Simulation summary

Task: estimate the r2SCAN with HSE06 band edges result for the Br(Se) defect in YCuSe2 (yttrium copper selenide) (P2/m, no. 10) (Wyckoff position 2m (0.25, 0, 0.67)) (remark: further charges may be stable).
Answer: E(0/+) - E_VBM 1.58 eV and E_CBM - E(0/+) 0.02 eV

Task: estimate the r2SCAN+rVV10 result for C9H8ClNO3 (P-1, no. 2).
Answer: V/N 10.3 Å³ per atom
Experiment gives it a volume of 10.76 Å³/atom (120 K, diffraction).

Task: estimate the r²SCAN result for the (100) surface plane of Sc4GeTe3 (I4/mmm, no. 139) (top layer Sc4GeTe3, then Sc4GeTe3).
Answer: E_vac − E_F 3.40 eV

Q: What does r2SCAN+rVV10 give for C12H8MnN2Se3Sn (P-1, no. 2)?
A: The band gap pressure coefficient is -92.3 meV/GPa, the calculated bandgap volume deformation potential α_V is 1.04 eV, the calculated logarithmic volume derivative of the minimum direct bandgap is 0.96 eV, the normalized volume derivative of the magnetic moment, (V/M)(dM/dV) is 0.03 and the bulk modulus B is 11.3 GPa.

Q: What does r²SCAN give for TaSr2NO3 (Cmcm, no. 63) ((010) in-plane biaxial strain of -3.6%, no out-of-plane cell relaxation)?
A: The min. optical phonon freq. at Γ (imag. as negative) is -44.12 cm-1.

Q: What does SevenNet-0 (machine-learned potential) give for HgZnSTe (R3m)?
A: The isotropic shear modulus μ (Hill approximation) is 13.73 GPa, the E_Hill is 37.38 GPa, the C11 is 65.22 GPa, the C12 is 34.74 GPa, the C13 is 32.04 GPa and the C33 is 77.27 GPa.

Q: What does RPA@r2SCAN give for SnO2 (tin dioxide) (Pnma, no. 62)?
A: The formation enthalpy is -1.76 eV/atom.
Experiment gives SnO2 (rutile, P42/mnm) a formation enthalpy of -138.8 kcal/mol.

Q: What does PET-OMat-S (machine-learned potential) give for LaYGa2 intermetallic (P4/mmm, no. 123)?
A: The V/N is 24.8 Å³ per atom.

Task: estimate the GGA-PBEsol result for FeCo2B4 (Immm).
Answer: net spin moment 0.23 Bohr magnetons per atom

Task: estimate the r2SCAN+U result for Li4FePdO6 (lithium iron palladium oxide) (C2, no. 5).
Answer: calculated bandgap energy 0.10 eV

Task: estimate the r²SCAN result for Cu4Au2Al intermetallic (Cmmm, no. 65).
Answer: unscreened free-carrier plasma energy ħω_p 6.53 eV, minimum Drude plasma frequency over polarization directions 5.75 eV, lowest plasmon excitation energy 12.04 eV, −Re(ε)/Im(ε) at a wavelength of 633 nm 1.3, absorptance averaged over the solar spectrum in the opaque limit 25 % and visible light transmittance of a 10 nm film 31 %

Q: What does r²SCAN give for NH4CsBr2 (I41/amd)?
A: The splitting of the top two valence bands is 0.00 eV.